formula & space group & case & theory & result & experiment \\
\hline
Ti2Ni2InBi & I-42d & - & r²SCAN & heat of formation -0.37 eV/atom & - \\
tetragonal CaMn$_2$O$_5$S$_2$Sr$_3$ & I$\bar{4}$m2 & T = 300 K & r²SCAN & κ$_L$ along a in a single 100 nm grain 4.0 W/(m·K); intragranular κ$_{lat}$ along the b axis (grain size 100 nm) 4.0 W/(m·K); phonon thermal conductivity in the c direction inside one 100 nm grain 0.92 W/(m·K) & - \\
B19 NbPt & - & - & r²SCAN & D(E) averaged from about 0.2 eV below to about 0.2 eV above E$_F$ 0.818 states/eV per atom; Fermi-surface average of v$_F$ 4.229 10⁵ m/s & - \\
monoclinic Ag$_6$Ge$_4$Mg$_3$O$_{12}$ & C2/m & - & r²SCAN & average volume per atom 12.0 Å3/atom & - \\
ZrNb5C4 & C2/m & - & r²SCAN & N_4d(E$_F$) of Zr in states/(eV·Zr atom) 0.23; N_4d(E$_F$) of Nb in states/(eV·Nb atom) 0.64; N_2p(E$_F$) of C in states/(eV·C atom) 0.089 & - \\
tetragonal CuSiY & P4/nmm & - & r²SCAN & average volume per atom 18.3 Å3/atom & CuSiY (P63/mmc): volume = 18.49 Å³/atom (diffraction) \\
Ti4PdZn & P4/mmm & - & r²SCAN & absorption cross section per unit volume of a small sphere in water from 400 to 700 nm 15 μm²/μm³; absorption cross section per unit volume of a small sphere in water from 700 to 1350 nm 3.8 μm²/μm³ & - \\
orthorhombic O$_4$PbSc$_2$ & Pnma & - & r²SCAN & average volume per atom 12.8 Å3/atom & - \\